Within HSE, KTh2Se6 [Immm] is found to have a calculated band gap of 0.0 eV.
In2Mg3Li [P4/mmm] was studied in phonons alone in PBEsol, at 300 K, where its electron λ_mfp(300 K) equals 14.8 nm.
Within GGA-PBE, TiCeO4 [I41/amd] is found to have a D_calc of 4.87 g/cc, a decomposition energy (negative if stable) of 50 meV/atom and an atomization energy per atom of 6.88 eV/atom.
Within HSE, VCs2P2 [Ibam] is found to have a maximum local magnetic moment of 1.40 μ_B and a net magnetization of 0.00 T.
La10Ru5Cl4 [C2/m] was studied in r2SCAN+rVV10, where its D_calc equals 6.21 g/cc, its decomposition energy (negative if stable) equals 43 meV/atom, its atomization energy per atom equals 5.26 eV/atom and its density of states at the Fermi level equals 0.53 per eV per atom.
AgNa3Cl4 [Pm-3m] was studied in G0W0 with the Bethe-Salpeter equation (from r2SCAN) (remark: estimated for the indirect exciton, with the direct one at 5.03 eV), where its calculated G0W0+BSE optical gap equals 2.80 eV.
Within LDA, cubic HfPbO3 [Pm-3m] is found to have a conduction-band effective mass of 0.27 m_e.
Within GGA-PBE, Zn2Zr [P6/mmm] is found to have a formation energy per atom of -0.3 eV/atom. When Zn2Zr (Fd-3m) is measured, the formation enthalpy is -148 kJ/mol (298 K).
hcp Tc [P63/mmc] was studied in GGA-PBEsol, where its bulk modulus B equals 330 GPa. In experiments on Tc (P63/mmc), the bulk modulus is 278 GPa (hcp, polycrystal, 298 K).
Fe3CaO6 [R-3] was studied in r2SCAN+U, where its average volume per atom equals 11 Å³ per atom.
Within r²SCAN, Pb2NaRbTe3 [R3m] is found to have a net spin moment of 0.0 μB/atom.
AuCsI2 [I-42m] was studied in r2SCAN+rVV10, where its formation energy per atom equals -0.9 eV/atom.
GaSrSiH [P3m1] (+2% biaxial strain in the (0001) plane, other dimensions held) was studied in PBE+D3(BJ) (remark: doubtful: the gap is so narrow that the bands may be inverted), where its conduction-band effective mass equals 0.26 m_e.
Within r2SCAN+rVV10, β-Si3N4 [P63/m] is found to have a reciprocal of the direction-averaged inverse hole effective mass of 1.005 m_e.
Within r2SCAN+rVV10, from the optical spectrum, HfTe3 [P21/m] is found to have an intraband plasma frequency of 3.61 eV.
Within GFN1-xTB (tight binding), B3 BeTe (at 1.5 GPa) is found to have an average volume per atom of 21 Å³ per atom.
LiCsO [P21/c] was studied in r²SCAN, where its net spin moment equals 0.0 μB/atom.
Within r2SCAN+rVV10, VSCl [Pmmn] is found to have a D_calc of 3.27 g/cc and an atomization energy per atom of 4.50 eV/atom.
Within r²SCAN, Pt6Sn2P [P-62m] is found to have a calculated band gap of 0.0 eV.
O4-type CoLiO2 was studied in r2SCAN+U, where its calculated band gap equals 1.9 eV.
Within r²SCAN, HfCs2F6 [Fm-3m] is found to have an average volume per atom of 22 Å³ per atom. Experimentally, HfCs2F6 (P-3m1) has a volume of 19.65 Å³/atom (diffraction).
Within GGA-PBEsol, AlB2-type ScB2 is found to have an a-axis lattice constant of 3.127 Å, a c lattice constant of 3.483 Å, a D_calc of 3.749 g/cc and a mean nearest-neighbour distance of 2.040 Å. Experimentally, it has a = 3.146, c = 3.517 Å (AlB2 type) and a density of 3.65 g/cm³.
Hf2NaBS2 [P-3m1] was studied in r²SCAN, where its formation energy per atom equals -1.4 eV/atom.
NH4In2I3 [P-42m] was studied in rev-vdW-DF2, where its D_calc equals 4.64 g/cc and its decomposition energy (negative if stable) equals 20 meV/atom.